{"compound": "Ag6BiF12 (silver bismuth fluoride)", "space_group": "P-1", "method": "hybrid DFT (HSE06)", "highest Ag on-site moment magnitude within atom-centered spheres [μ_B]": 0.59, "highest F on-site moment magnitude within atom-centered spheres [μ_B]": 0.14}
{"compound": "manganese perrhenate (MnRe2O8)", "space_group": "C2/m", "method": "hybrid DFT (HSE06)", "highest Mn on-site moment magnitude within atom-centered spheres [μ_B]": 4.22}
{"compound": "Cu2Fe2Ge4O13", "space_group": "P21/m", "method": "hybrid DFT (HSE06)", "highest Fe on-site moment magnitude within atom-centered spheres [μ_B]": 4.04, "highest Cu on-site moment magnitude within atom-centered spheres [μ_B]": 0.76, "experimental value": "ordered moment 3.62 μB (monoclinic, antiferromagnetic state, for Fe, 1.5 K, neutron diffraction), ordered moment 0.38 μB (for Cu, at 1.5 K, by neutron diffraction, on a single crystal)"}
{"compound": "AgCaGe2O6", "space_group": "C2/c", "method": "hybrid DFT (HSE06)", "highest Ag on-site moment magnitude within atom-centered spheres [μ_B]": 0.47, "highest O on-site moment magnitude within atom-centered spheres [μ_B]": 0.12}
{"compound": "BaSn2VF8", "space_group": "P-1", "method": "hybrid DFT (HSE06)", "highest V on-site moment magnitude within atom-centered spheres [μ_B]": 2.28}
{"compound": "Fe2CrO5", "space_group": "C2/c", "method": "hybrid DFT (HSE06)", "highest Fe on-site moment magnitude within atom-centered spheres [μ_B]": 3.92, "highest Cr on-site moment magnitude within atom-centered spheres [μ_B]": 1.70, "highest O on-site moment magnitude within atom-centered spheres [μ_B]": 0.10}
{"compound": "manganic oxide (Mn2O3)", "space_group": "P-1", "method": "hybrid DFT (HSE06)", "highest Mn on-site moment magnitude within atom-centered spheres [μ_B]": 3.40, "highest O on-site moment magnitude within atom-centered spheres [μ_B]": 0.10, "experimental value": "Mn2O3 (Pbca): ordered moment 4.2 μB (for Mn, 2 K, neutron powder diffraction)"}
{"compound": "NaHg2OsO4 (sodium mercury osmium oxide)", "space_group": "I-4m2", "method": "hybrid DFT (HSE06)", "highest Os on-site moment magnitude within atom-centered spheres [μ_B]": 0.33}
{"compound": "Tl2TaCl6 (thallium tantalum chloride)", "space_group": "C2/m", "method": "hybrid DFT (HSE06)", "highest Ta on-site moment magnitude within atom-centered spheres [μ_B]": 0.54}
{"compound": "CaCo2Cl6", "space_group": "C2/m", "method": "hybrid DFT (HSE06)", "highest Co on-site moment magnitude within atom-centered spheres [μ_B]": 2.60}
{"compound": "pyrochlore Mn2O7Sc2", "method": "hybrid DFT (HSE06)", "highest Mn on-site moment magnitude within atom-centered spheres [μ_B]": 2.66}
{"compound": "Ag2NiVSe4 (silver nickel vanadium selenide)", "space_group": "P-42m", "method": "hybrid DFT (HSE06)", "highest Ni on-site moment magnitude within atom-centered spheres [μ_B]": 1.08, "highest V on-site moment magnitude within atom-centered spheres [μ_B]": 0.92}
{"compound": "NbMo2Te2Se4", "space_group": "P3m1", "method": "hybrid DFT (HSE06)", "highest Nb on-site moment magnitude within atom-centered spheres [μ_B]": 0.40, "highest Te on-site moment magnitude within atom-centered spheres [μ_B]": 0.12}
{"compound": "Rb3Ce2SnS6 (rubidium cerium tin sulfide)", "space_group": "C2/m", "method": "hybrid DFT (HSE06)", "highest Ce on-site moment magnitude within atom-centered spheres [μ_B]": 0.98, "highest Sn on-site moment magnitude within atom-centered spheres [μ_B]": 0.19}
{"compound": "AlTi2O5 (aluminum titanium oxide)", "space_group": "Cmcm", "method": "hybrid DFT (HSE06)", "highest Ti on-site moment magnitude within atom-centered spheres [μ_B]": 0.33}
{"compound": "SrIrO3 (strontium iridium oxide)", "space_group": "P-1", "method": "hybrid DFT (HSE06)", "highest Ir on-site moment magnitude within atom-centered spheres [μ_B]": 0.75, "highest O on-site moment magnitude within atom-centered spheres [μ_B]": 0.17}
{"compound": "K6AgSn2", "space_group": "R-3m", "method": "hybrid DFT (HSE06)", "highest Sn on-site moment magnitude within atom-centered spheres [μ_B]": 0.12}
{"compound": "BiRuO5", "space_group": "P1", "method": "hybrid DFT (HSE06)", "highest Ru on-site moment magnitude within atom-centered spheres [μ_B]": 0.51, "highest O on-site moment magnitude within atom-centered spheres [μ_B]": 0.13}
{"compound": "HgTi2Br6 (mercury titanium bromide)", "space_group": "C2/m", "method": "hybrid DFT (HSE06)", "highest Ti on-site moment magnitude within atom-centered spheres [μ_B]": 0.87}
{"compound": "Ag2MgSbSe4", "space_group": "I-4", "method": "hybrid DFT (HSE06)", "highest Se on-site moment magnitude within atom-centered spheres [μ_B]": 0.14}
{"compound": "Sr-Ca-Bi compound Sr3Ca4Bi4", "space_group": "Immm", "method": "hybrid DFT (HSE06)", "highest Sr on-site moment magnitude within atom-centered spheres [μ_B]": 0.10}
{"compound": "Na5CrCl8 (sodium chromium chloride)", "space_group": "Cmmm", "method": "hybrid DFT (HSE06)", "highest Cr on-site moment magnitude within atom-centered spheres [μ_B]": 2.79}
{"compound": "Cs2LiYbI6 (cesium lithium ytterbium iodide)", "space_group": "Fm-3m", "method": "hybrid DFT (HSE06)", "highest Yb on-site moment magnitude within atom-centered spheres [μ_B]": 0.96}
{"compound": "Mn5O8", "space_group": "R-3m", "method": "hybrid DFT (HSE06)", "highest Mn on-site moment magnitude within atom-centered spheres [μ_B]": 4.28, "experimental value": "Mn5O8 (C2/m): ordered moment 2.4 μB (for Mn, 9 K, neutron powder diffraction)"}
{"compound": "K3MoO4 (potassium molybdenum oxide)", "space_group": "Pmn21", "method": "hybrid DFT (HSE06)", "highest Mo on-site moment magnitude within atom-centered spheres [μ_B]": 0.40}
{"compound": "Zn2VO4 (zinc vanadium oxide)", "space_group": "C2/m", "method": "hybrid DFT (HSE06)", "highest V on-site moment magnitude within atom-centered spheres [μ_B]": 0.81}
{"compound": "C14H28CoN2O12", "space_group": "P-1", "method": "hybrid DFT (HSE06)", "highest Co on-site moment magnitude within atom-centered spheres [μ_B]": 2.63}
{"compound": "CsPt(PO4)2", "space_group": "R-3", "method": "hybrid DFT (HSE06)", "highest Pt on-site moment magnitude within atom-centered spheres [μ_B]": 0.27}
{"compound": "CuMg14VO16", "space_group": "Pmmm", "method": "hybrid DFT (HSE06)", "highest V on-site moment magnitude within atom-centered spheres [μ_B]": 1.95, "highest Cu on-site moment magnitude within atom-centered spheres [μ_B]": 0.43}
{"compound": "nickel(II) niobate (NiNb2O6)", "space_group": "P42/mnm", "method": "hybrid DFT (HSE06)", "highest Ni on-site moment magnitude within atom-centered spheres [μ_B]": 1.72}
{"compound": "BiMg2HfO6 (bismuth magnesium hafnium oxide)", "space_group": "R3", "method": "hybrid DFT (HSE06)", "highest O on-site moment magnitude within atom-centered spheres [μ_B]": 0.19, "highest Bi on-site moment magnitude within atom-centered spheres [μ_B]": 0.12}
{"compound": "BiMgSc2O6", "space_group": "R3", "method": "hybrid DFT (HSE06)", "highest O on-site moment magnitude within atom-centered spheres [μ_B]": 0.18, "highest Bi on-site moment magnitude within atom-centered spheres [μ_B]": 0.12}